Computed values

crystal & space group & case & functional & volume [Å3/atom] & expt. \\
\hline
Sr0.167Ba1.833Ti6O13 & C2/m & substitutionally disordered alloy & r2SCAN+U & 12.8 & - \\
YIr5Si2 & Immm & - & r2SCAN & 15.7 & - \\
Ta5Nb4Sn2 & P-1 & - & r2SCAN & 18.8 & - \\
Mg5AgAu6 & Immm & - & r2SCAN & 17.5 & - \\
Cu8Sb & I4/mmm & - & r2SCAN & 12.7 & - \\
CaHg & Cmcm & - & r2SCAN & 28.2 & - \\
Nb2Fe & P-3m1 & P = 2.5 GPa & PBEsol & 14.7 & - \\
Y3LuB4 & Cm & - & PBEsol & 17.3 & - \\
LaYPd4 & F-43m & - & r2SCAN & 19.4 & - \\
BeHgGe2P4 & Aem2 & - & PBEsol & 19.6 & - \\
Ag2CuNpO6 & C2/m & - & r2SCAN & 13.2 & - \\
Ca4AsS2Cl & I4/mmm & - & r2SCAN+D3(BJ) & 23.9 & - \\
TiCrSb & Pnma & - & r2SCAN & 18.3 & - \\
Ba3PdRu2O9 & P63/mmc & - & r2SCAN & 14.1 & - \\
Na3Ce3US8 & R-3m & - & r2SCAN+rVV10 & 25.8 & - \\
Sr5CaSn2O2 & I4/mmm & - & MACE-MPA-0 (machine-learned potential) & 26.7 & - \\
W2NbGe2 & P4/mbm & - & SevenNet-l3i5 (machine-learned potential) & 16.5 & - \\
SrAu2GeS2Se2 & P21212 & ordering with P21212 symmetry, 46% of pairs unlike & HSE06 & 28.2 & - \\
BaZnCl4 & Pbcn & - & r2SCAN+rVV10 & 27.9 & volume 28.37 Å³/atom (diffraction) \\
Ag2W2O7 & P-1 & - & r2SCAN+rVV10 & 13.3 & volume 13.88 Å³/atom (diffraction) \\
PtGa2I6Cl2 & C2/m & - & r2SCAN+rVV10 & 36.0 & - \\
Ta6Mn5Ir & Immm & - & r2SCAN & 14.5 & - \\
GaAlB2N4 & Cm & -0.8% biaxial strain in the (100) plane & SevenNet-l3i5 (machine-learned potential) & 8.3 & - \\
Ti2SiAsTe2 & P-4m2 & - & r2SCAN & 21.8 & - \\